Q: What does MACE-MPA-0 (machine-learned potential) give for CuZn5O6 (P3m1, #156)?
A: The volume per atom is 12.3 Å^3/atom.

Q: What does r²SCAN+rVV10 give for Cu2In2Te3S (C2)?
A: The volume per atom is 27.4 Å^3/atom.

Q: What does HSE06 give for W3Au (Pm-3n, #223)?
A: The volume per atom is 15.9 Å^3/atom.

Q: What does r²SCAN give for Ni5CuZn4 (P4/mmm, #123)?
A: The volume per atom is 11.4 Å^3/atom.

Q: What does r²SCAN give for W3Mn3B4 (Amm2)?
A: The volume per atom is 10.3 Å^3/atom.

Task: estimate the BLYP result for MgZrRu4 (F-43m).
Answer: volume per atom 17.0 Å^3/atom

Task: estimate the MACE-MPA-0 (machine-learned potential) result for AgInS2 (P3m1, #156).
Answer: volume per atom 25.5 Å^3/atom
Experimentally, AgInS2 (R-3m) has a volume of 19.76 Å³/atom (diffraction).

Task: estimate the MACE-MPA-0 (machine-learned potential) result for V5Mo3 (P4/mmm, #123).
Answer: volume per atom 14.3 Å^3/atom